In the lab, Cs2CdSn3Se8 (P212121) shows a volume of 33.44 Å³/atom (293 K, diffraction). According to r2SCAN, Cs2CdSn3Se8 in P212121 has a volume of 35 Å^3/atom.
According to r2SCAN, a configurationally random alloy of Pt₀.₃₆₇Mg₀.₆₃₃S in Fm3̄m (remark: The cell didn't keep the structure that is given, since its atoms moved up to 2.1 Å from their sites and it was strained by 6%, so its values are those of a distorted form) has a volume of 20 Å^3/atom.
Experiment gives KNO2 (Cm) a volume of 18.41 Å³/atom (diffraction). According to HSE06, potassium nitrite in Imm2 has a volume of 19 Å^3/atom.
Experiment gives YFeO3 (Pnma) a volume of 11.19 Å³/atom (diffraction). According to r2SCAN+U, orthoferrite YFeO₃ has a volume of 11 Å^3/atom.
According to PBEsol, LaAuCuGa₂ in P4/nmm has a volume of 19 Å^3/atom.
As measured, unstrained VPt (P4/mmm) has a volume of 14.08 Å³/atom (diffraction). According to PBEsol, VPt in P4/mmm (-2% [001] uniaxial strain) has a volume of 14 Å^3/atom.
At the r2SCAN+rVV10 level, Cs₂PbO₂ in P1̄ shows a volume of 28 Å^3/atom.
According to PET-OMat-S (machine-learned potential), Al₂PAs in R3̄m has a volume of 23 Å^3/atom.
According to SevenNet-0 (machine-learned potential), Cd₄SeS₃ in Cmmm has a volume of 22 Å^3/atom.
When Cu (Fm-3m) is measured, the volume is 11.81 Å³/atom (diffraction). According to PBEsol, Cu in Fm-3m has a volume of 11 Å^3/atom.
According to LDA, SrAg4Zn in P-6m2 has a volume of 20 Å^3/atom.
According to r2SCAN, W₉C₁₀ in P6̄ (spin-unpolarized) has a volume of 10 Å^3/atom.
At the PBEsol level, Sc4PtNi2Ga in R-3m shows a volume of 17 Å^3/atom.
According to PET-OMat-S (machine-learned potential), NiAgSn₂ in P2₁/m (remark: doubtful: it relaxed to a cell whose proportions differ from the given one's by over 8%) has a volume of 20 Å^3/atom.
At the HSE06 level, Y₂NBi in P4/nmm shows a volume of 23 Å^3/atom.
According to r2SCAN, Ru₃Si₄ in C2/m has a volume of 15 Å^3/atom.
At the r2SCAN level, Zr₂Ta₃Mo in R3̄m shows a volume of 20 Å^3/atom.
At the r2SCAN level, Ag₄GaAl in P1̄ shows a volume of 17 Å^3/atom.
According to AM05, Ti₂Rh in I4/mmm ((001) biaxial strain, ε = -3.6%) has a volume of 14 Å^3/atom.
At the vdW-DF3-opt1 level, CsCl3 in R-3m shows a volume of 30 Å^3/atom.
According to vdW-DF-cx, MgAs2Te2Se2 in Pnma has a volume of 27 Å^3/atom.
When BiB3O6 (C2) is measured, the volume is 11.13 Å³/atom (diffraction). According to r2SCAN, gamma-BiB3O6 in P21/c has a volume of 9 Å^3/atom.
At the r2SCAN level, Pb2Sn2SeTe3 in R3m shows a volume of 32 Å^3/atom.
According to PBEsol, NbMo₂ in P3̄m1 has a volume of 16 Å^3/atom.
At the r2SCAN+rVV10 level, MgHg₄SeTe₄ in Imm2 (at 1 gigapascals) shows a volume of 32 Å^3/atom.
Experimentally, unstrained MnAlGe (P4/nmm) has a volume of 15.15 Å³/atom (diffraction). At the HSE06 level, Cu2Sb-type MnAlGe in P4/nmm (-1% uniaxial strain along [100]) (remark: doubtful) shows a volume of 16 Å^3/atom.
According to HSE06, HfZrCo₄ in F4̄3m has a volume of 13 Å^3/atom.
When K4UO2(PO4)2 (P42/nmc) is measured, the volume is 17.03 Å³/atom (diffraction). According to r2SCAN, K₄UO₂(PO₄)₂ in P4₂/nmc has a volume of 17 Å^3/atom.
According to r2SCAN+rVV10, Nb3PoCl7 in P63mc has a volume of 25 Å^3/atom.
According to LDA, B3AlNP3 in Amm2 has a volume of 12 Å^3/atom.
At the r2SCAN level, Mg₂NiZn₃ in R3̄m shows a volume of 15 Å^3/atom.
According to LDA, Ge₂S₃Se in Cm has a volume of 25 Å^3/atom.